{"formula": "RbK2AsCl6", "sg": "R3", "xc": "hybrid DFT (HSE06)", "calculated VBM–CBM gap [eV]": 4.55}
{"formula": "Ag2Ga2Al3", "sg": "P-1", "xc": "DFT (r2SCAN)", "calculated VBM–CBM gap [eV]": 0.00}
{"formula": "ZrIrAl", "sg": "P-62m", "xc": "DFT (PBEsol)", "calculated VBM–CBM gap [eV]": 0.00}
{"formula": "HfNiGe", "sg": "F-43m", "xc": "hybrid DFT (HSE06)", "calculated VBM–CBM gap [eV]": 0.71}
{"formula": "Y4InGaN6", "sg": "P2/m", "case": "lattice fixed to that of Sc4InGaN6", "xc": "optB86b-vdW", "calculated VBM–CBM gap [eV]": 0.79}
{"formula": "CsNpF5", "sg": "C2/c", "xc": "DFT (r2SCAN)", "calculated VBM–CBM gap [eV]": 1.94}
{"formula": "stannite Cu2CdSnS4", "sg": "I-42m", "xc": "r2SCANh", "calculated VBM–CBM gap [eV]": 0.98, "expt.": "band gap 1.4 eV (tetragonal)"}
{"formula": "Ta2W5Mo", "sg": "Pbam", "xc": "DFT (r2SCAN)", "calculated VBM–CBM gap [eV]": 0.00}
{"formula": "SrMg2F6", "sg": "P-31m", "xc": "GW (G₀W₀@HSE06)", "calculated VBM–CBM gap [eV]": 11.93}
{"formula": "Ba5Er2Al2ZrO13", "sg": "P6_3/mmc", "xc": "hybrid DFT (HSE06)", "remark": "4f levels left out", "calculated VBM–CBM gap [eV]": 3.91}
{"formula": "Nb2S2SeTe", "sg": "Pm", "xc": "r2SCAN+rVV10", "calculated VBM–CBM gap [eV]": 0.00}
{"formula": "YInV2O8", "sg": "I-4m2", "case": "(100) face, film thickness 7.0 Å", "xc": "HISS", "calculated VBM–CBM gap [eV]": 5.03}
{"formula": "InAlF4", "sg": "C2/c", "xc": "hybrid DFT (HSE06)", "calculated VBM–CBM gap [eV]": 3.20}
{"formula": "A15 Mo3Sn", "sg": "Pm-3n", "case": "-1.6% biaxial strain in the (110) plane", "xc": "PBEsol+DMFT", "calculated VBM–CBM gap [eV]": 0.00}
{"formula": "Na3CaYSe4", "sg": "P-43m", "xc": "GW (G₀W₀@PBEsol)", "calculated VBM–CBM gap [eV]": 3.88}
{"formula": "TlSnCl3", "sg": "R-3", "xc": "hybrid DFT (HSE06)", "calculated VBM–CBM gap [eV]": 4.22}
{"formula": "Hf2Zr2S7Se", "sg": "Cm", "case": "two-dimensional crystal, 2 ML", "xc": "DFT (LDA)", "calculated VBM–CBM gap [eV]": 0.75}
{"formula": "CsErZnTe3", "sg": "Cmcm", "xc": "r2SCAN, corrected for spin-orbit coupling", "remark": "4f levels left out", "calculated VBM–CBM gap [eV]": 1.54, "expt.": "band gap 2.12 eV (orthorhombic, approximate)"}
{"formula": "Ta2O5", "sg": "C2", "xc": "DD-RSH-CAM with spin-orbit coupling", "calculated VBM–CBM gap [eV]": 4.64, "expt.": "Ta2O5 (Amm2): band gap 4.0 eV (powder, diffuse reflectance)"}
{"formula": "Cs2LiAlCl6", "sg": "Fm-3m", "case": "1 GPa", "xc": "DFT (PBEsol)", "calculated VBM–CBM gap [eV]": 4.01}
{"formula": "K2AgNbS4", "sg": "Fddd", "xc": "hybrid DFT (HSE06)", "calculated VBM–CBM gap [eV]": 3.06}
{"formula": "POF", "sg": "P1", "xc": "rVV10", "calculated VBM–CBM gap [eV]": 4.13}
{"formula": "K2OsBr6", "sg": "C2/m", "xc": "hybrid DFT (HSE06)", "calculated VBM–CBM gap [eV]": 1.25}
{"formula": "Mn2Pt2O7", "sg": "Fd-3m", "xc": "hybrid DFT (HSE06)", "calculated VBM–CBM gap [eV]": 0.00}
{"formula": "TlRaBiTeO6", "sg": "F-43m", "xc": "G0W0 with spin-orbit coupling", "calculated VBM–CBM gap [eV]": 2.65}
{"formula": "TlAuI2", "sg": "C2/m", "xc": "WC", "calculated VBM–CBM gap [eV]": 1.68}
{"formula": "Nb8AlSb5", "sg": "I422", "xc": "DFT (r2SCAN)", "calculated VBM–CBM gap [eV]": 0.00}
{"formula": "Rb2K2PuO6", "sg": "C2/m", "xc": "hybrid DFT (HSE06)", "calculated VBM–CBM gap [eV]": 2.66}
{"formula": "AlPSe", "sg": "P2_1/m", "xc": "hybrid DFT (HSE06)", "calculated VBM–CBM gap [eV]": 1.59}
{"formula": "Li3RaSb2", "sg": "C2/m", "xc": "hybrid DFT (HSE06)", "calculated VBM–CBM gap [eV]": 0.48}
{"formula": "WRu2Cu", "sg": "Ama2", "xc": "DFT (r2SCAN)", "calculated VBM–CBM gap [eV]": 0.00}
{"formula": "TaWNbC3", "sg": "P3m1", "xc": "HSE12s", "calculated VBM–CBM gap [eV]": 0.00}